Simulation summary

- H3 Rb1 Se1 in Pmc2_1: r2SCAN r2SCAN gap without the coupling 3.89 eV
- C4H10N2O10Zn in C2/c: r2SCAN r2SCAN gap without the coupling 3.97 eV
- MgV2Rh3Sb3 in Cc: r2SCAN r2SCAN gap without the coupling 0.54 eV
- 1T-HfSe2 in P-3m1: r2SCAN r2SCAN gap without the coupling 0.81 eV; vs lab value: band gap = 1.13 eV (n-type)
- beta-Zr2N2S: r2SCAN r2SCAN gap without the coupling 0.90 eV; vs lab value: Zr2N2S (P63/mmc): optical gap = 2.9 eV (film, nanostructure, 99 nm, ellipsometry)